Computed values

Task: estimate the r2SCAN result for TaNiSi3 (Cmmm).
Answer: heat of formation -0.16 eV/atom

Q: What does r2SCAN give for Y5Co5Ga (Cmcm)?
A: The heat of formation is -0.20 eV/atom.

Task: estimate the r2SCAN result for Zr2CuZn (P4/mmm).
Answer: heat of formation -0.19 eV/atom

Q: What does revTPSS give for B2 ScRh (Pm-3m)?
A: The heat of formation is -0.98 eV/atom.
Measurements on ScRh (Pm-3m) find a formation enthalpy of -189 kJ/mol, or -0.979 eV/atom.

Q: What does r2SCAN give for YNbN2 (P6_3/mmc)?
A: The heat of formation is -1.65 eV/atom.

Q: What does r2SCAN give for Gd4RhCd (F-43m)?
A: The heat of formation is -0.46 eV/atom.

Q: What does r2SCAN give for ZrNiCuSi2 (I-4m2)?
A: The heat of formation is -0.70 eV/atom.

Q: What does r2SCAN give for Na2YScS4 (P2/m)?
A: The heat of formation is -2.07 eV/atom.

Q: What does r2SCAN give for In2SeS2 (R3m)?
A: The heat of formation is -0.72 eV/atom.

Task: estimate the PBE0 result for L12 TiRh3.
Answer: heat of formation -0.81 eV/atom

Q: What does HSE06 give for Sn4Ge7C5 (Pm) (remark: doubtful: it includes the strain energy of another functional's geometry)?
A: The heat of formation is 0.62 eV/atom.

Task: estimate the r2SCAN+rVV10 result for CaMg3Te4 (P4/mmm).
Answer: heat of formation -1.20 eV/atom

Task: estimate the SevenNet-0 (machine-learned potential) result for CoAl4 (I4/m).
Answer: heat of formation -0.23 eV/atom
Measurements on CoAl4 (γ) find a formation enthalpy of -161 kJ/mol.

Task: estimate the r2SCAN result for Sc2InN (P6_3/mmc).
Answer: heat of formation -1.33 eV/atom

Q: What does rVV10 give for monoclinic WO3 (P2_1/c) (remark: it relaxed far from the starting structure)?
A: The heat of formation is -2.33 eV/atom.
As measured, it has a formation enthalpy of -842.7 kJ/mol (monoclinic, 298 K).

Task: estimate the r2SCAN+rVV10 result for Pb3Bi2Te6 (R-3m).
Answer: heat of formation -0.39 eV/atom

Task: estimate the r2SCAN+rVV10 result for Cr2SnBi4 (P-3m1).
Answer: heat of formation 0.06 eV/atom

Q: What does RPA@r2SCAN give for PdCoNi2Ge2 (P-6m2)?
A: The heat of formation is -0.14 eV/atom.

Q: What does r2SCAN give for Mg4Pt3Zn (P4/mmm)?
A: The heat of formation is -0.74 eV/atom.

Task: estimate the r2SCAN result for SrMn2As2 (I4/mmm).
Answer: heat of formation -0.92 eV/atom

Q: What does r2SCAN give for Rh2Pt9Ag (P4/mmm)?
A: The heat of formation is -0.01 eV/atom.

Task: estimate the PBEsol result for MoNb2CN2 (I4/mmm).
Answer: heat of formation -0.78 eV/atom

Task: estimate the r2SCAN+rVV10 result for Tl3Pb4Bi (Pmna).
Answer: heat of formation 0.00 eV/atom

Q: What does r2SCAN+rVV10 give for Cu2AlBr8 (P-1)?
A: The heat of formation is -0.61 eV/atom.

Q: What does PET-OMat-S (machine-learned potential) give for NiIrPt4Al8 (P2/m)?
A: The heat of formation is -0.94 eV/atom.

Task: estimate the r2SCAN result for Ba3Pd2S (P63/mmc).
Answer: heat of formation -1.10 eV/atom

Task: estimate the r2SCAN result for Hf3Pd4Sb4 (Pm).
Answer: heat of formation -0.65 eV/atom

Task: estimate the WC result for PdPbSe (Pca2_1) (remark: doubtful: it includes the strain energy of another functional's geometry).
Answer: heat of formation -0.36 eV/atom

Q: What does MACE-MPA-0 (machine-learned potential) give for HfTi5Ga2O2 (Amm2)?
A: The heat of formation is -1.37 eV/atom.

Q: What does PBEsol give for K4InGa3S8 (P1)?
A: The heat of formation is -0.99 eV/atom.

Task: estimate the PBEsol result for PrInSe2 (Amm2).
Answer: heat of formation -1.29 eV/atom

Q: What does r2SCAN+rVV10 give for CsLiSnS2 (C2/m)?
A: The heat of formation is -1.14 eV/atom.